amorphous Al50Hf50 oxynitride with 18% N
functional: r2SCAN+rVV10
remark: a learned potential made the glass
Cahill-Pohl minimum thermal conductivity at 300 K: 1.1 W/(m K)
Cahill-Pohl minimum thermal conductivity at high temperature: 1.2 W/(m K)
longitudinal speed of sound: 5.54 km/s
transverse speed of sound: 2.99 km/s

Cu2ZnPbSe4 (space group I-42m)
functional: PBEsol
volume: 23.4 Å³/atom

Cs2AgCdCl5 (space group Cmc2_1)
functional: r2SCAN+rVV10 shifted to the HSE06 gap
refractive index at long wavelengths: 1.73
electronic permittivity: 2.98
refractive index at 589 nm: 1.75
birefringence at long wavelengths: 0.016
birefringence at 589 nm: 0.017
Abbe number: 39

CuSnBi (space group P6_3mc), under an applied pressure of 1 GPa
functional: r2SCAN-L
volume: 24.7 Å³/atom

CaNi4B4 (space group P42/n)
functional: r2SCAN
reflectance (450 nm): 47 %
reflectance (550 nm): 47 %
reflectance (633 nm): 50 %
reflectance (650 nm): 51 %

chalcopyrite silver aluminum disulfide, (110) plane strained biaxially by +1.2%
functional: r2SCAN
calculated band gap: 2.46 eV
experimental value: AgAlS2 (I-42d): band gap 3.19 eV (the energy of the direct band-edge exciton, at 300 K, by thermoreflectance spectroscopy, on a single crystal)

BaHgSn (space group P6_3/mmc), free carriers (electrons)
functional: r2SCAN + spin-orbit coupling
remark: The undoped crystal's own electrons and holes change the coefficient by 10 μV/K or more up to 10²⁰ per cm³ at 300 K, up to 10²⁰ at 600 K and up to 10²¹ at 900 K, and the second set's often at heavier doping and lower temperature too. Those values hang on the overlap, and on giving electrons and holes the same relaxation time. r2SCAN can close a real gap
highest power factor over relaxation time (300 K): 15 ×10¹⁰ W/(m K² s)
highest power factor over relaxation time (600 K): 43 ×10¹⁰ W/(m K² s)
highest power factor over relaxation time (900 K): 64 ×10¹⁰ W/(m K² s)

BaAg3Te3 (space group R-3), neutral Te-site vacancy (V_Te), 28-atom host supercell
functional: PBEsol
density of states within about 0.4 eV of the Fermi level: 0.414 states/eV per atom

Ca4MgSe5 (10-110) (space group R-3m), outermost layer Ca4MgSe5, subsurface Ca4MgSe5, from the bulk band edges
functional: r2SCAN+rVV10
surface ionization energy: 4.94 eV

Ba2UCu2S5 (space group C2/m), neutral S vacancy (site 3 of 3), 30-atom cell
functional: r2SCAN
net spin moment of the cell: 6 μB
largest spin moment on one atom: 2.119 μB

YMgZn2 (space group P6_3/mmc)
functional: r2SCAN
calculated band gap: 0.00 eV

CaCu2SnGeTe4 (space group P1)
functional: r2SCAN, of the electrons alone, at long wavelengths
refractive index: 4.527
birefringence: 0.549

Ni3B2 (space group P4/mbm), under an applied pressure of 6 GPa
functional: PBEsol
density of states within about 0.2 eV of the Fermi level: 0.631 states/eV per atom

monoclinic hafnium dioxide, La–C complex (La_Hf–C_O)
functional: HSE06
remark: the host may rearrange around C_O–La_Hf(+5); C_O–La_Hf(+5) may not be converged; the host may rearrange around C_O(+6); C_O(+6) may not be converged; the host may rearrange around La_Hf(+2)
binding energy (positive if they attract) (Fermi level at the host's own trapped hole's level): 1.07 eV

CaBi2HfO6 (space group R3)
functional: PBEsol
remark: without LO-TO splitting
top optical phonon: 639 cm-1

In2Te2S (space group Imm2)
functional: r2SCAN+rVV10
distance to the next valence band: 0.00 eV

Ti4AlSiN2 (space group P-6m2)
functional: r2SCAN
lattice constant a: 2.976 Å
lattice constant c: 13.20 Å

CuInTe2 (110)/AgGaTe2 (110) interface
functional: r2SCAN+rVV10
work of separation: 0.86 J/m²
shortest distance across: 2.58 Å
interface dipole: -0.08 eV

MnCu2Au2 (space group C2/m)
functional: r2SCAN
states at the Fermi level: 0.30 per eV per atom

Fm-3m KF(100) on Pnma SrV2O6(001)
functional: r2SCAN+rVV10
work of separation: 0.458 J/m²
shortest distance across: 2.37 Å
interface dipole: -1.98 eV

BaMgPt2Al (space group I-4m2)
functional: r2SCAN
nearest neighbours (Mg–Pt): 2.61 Å
nearest neighbours (Pt–Al): 2.61 Å
nearest neighbours (Ba–Pt): 3.38 Å

Fe6Zn2C (space group P4/mmm)
functional: r2SCAN
mean Bader charge (Fe): 0.26 e
mean Bader charge (Zn): -0.06 e
mean Bader charge (C): -1.43 e

La4AuAsS2 (space group P2/m)
functional: r2SCAN+rVV10
field gradient Vzz (As): 1.26 ×10²¹ V/m²
field gradient's asymmetry (As): 0.58
quadrupole coupling size (As): 9.47 MHz
highest NQR line (As): 4.99 MHz

Rb2Se2O7 (space group C2/c), neutral O-site vacancy (V_O), Wyckoff site 8f, x = 0.17, y = 0.48, z = 0.93, O-rich chemical potential
functional: r2SCAN
defect formation energy: 0.60 eV

In2Bi2S5 (space group P-3m1)
functional: rVV10
density of states within about 0.2 eV of the Fermi level: 0.205 states/eV per atom
shear modulus (Hill average): 20.44 GPa
Young's modulus (Hill average): 53.06 GPa
elastic constant C11: 84.89 GPa
elastic constant C12: 35.33 GPa
elastic constant C13: 29.38 GPa

MnSeS (space group P-3m1), 2/2 SL
functional: mBEEF
remark: doubtful: it includes the strain energy of another functional's geometry
energy of formation: -0.59 eV/atom

CsCdZnF6 (space group Imma)
functional: r2SCAN
calculated whole band gap of the insulating spin: 5.38 eV

GaP (100)/Cu2ZnGeS4 (001) interface
functional: r2SCAN+rVV10
work of separation: 1.70 J/m²
shortest distance across: 2.21 Å
interface dipole: 0.822 eV

Nd7S6Cl9 (space group P2/c), (311) surface, ending in Cl over Cl, Cl and S2Cl2
functional: r2SCAN+rVV10
surface energy: 0.55 J/m2

Co6Zn2CN (space group P4/mmm)
functional: r2SCAN
interband ε2 (3 eV): 9.4
interband ε2 (5 eV): 9.7

La10Ag8ZnCu (space group I4/mmm)
functional: PBEsol
volume: 25.9 Å³/atom

cuprite dicopper oxide, C replacing O (C_O)
functional: HSE06
zero phonon line (electron capture at charge 0): 1.13 eV
relaxation energy (electron capture at charge 0): 0.12 eV
mean phonon energy (electron capture at charge 0): 33 meV
lower bound on the Huang Rhys factor (electron capture at charge 0): 3.7
classical barrier to nonradiative capture (electron capture at charge 0): 2.15 eV
emission peak if radiative (electron capture at charge 0): 1.02 eV